Computed values

SnS:Na (N_Na = 10^16 cm⁻³, T_growth = 320 °C, anion share = 1) by r2SCAN => log₁₀ of the valence-band hole concentration in cm⁻³ 19.52, log10 concentration at the solubility limit (at./cm³) 20.14, solute supersaturation Δμ -0.603 eV
Re2Co2BeSi in No. 12 by DFT-r2SCAN => mass density 13.24 g/cm3, energy above the lowest-energy combination of other phases 20 meV per atom, crystal binding energy relative to isolated atoms 5.81 eV/atom, N(E_F) 0.53 per eV per atom
GeSi3O8 in C2/m, +1.5% biaxial strain in the (100) plane by HSE06@PBE => theoretical VBM–CBM gap 5.61 eV
B3 AlAs, [001] axis strained uniaxially by +3% by GFN1-xTB (tight binding) (remark: without LO-TO splitting) => highest phonon wavenumber at q = 0 (without LO–TO splitting) 334 cm⁻¹; vs experiment: unstrained AlAs (zinc blende, F-43m): highest zone-centre phonon = 363 cm⁻¹ (Raman)
Zr2Te3I in No. 186 by r2SCAN+rVV10 => formation energy per atom -1.04 eV/atom
antifluorite Li2O, +1.2% (111) biaxial strain by DFT-PBEsol (remark: without LO-TO splitting) => highest phonon wavenumber at q = 0 (without LO–TO splitting) 532 cm⁻¹; vs experiment: unstrained Li2O (antifluorite, Fm-3m): highest zone-centre phonon = 520 cm⁻¹ (powder, Raman spectroscopy)
Cs4Pu3O12 in No. 12 by DFT-r2SCAN => mass density 6.22 g/cm3, energy above the lowest-energy combination of other phases 35 meV per atom, crystal binding energy relative to isolated atoms 4.84 eV/atom
Sr3O2I2 in No. 12 by DD-r2SCANH with spin-orbit coupling => theoretical VBM–CBM gap 5.30 eV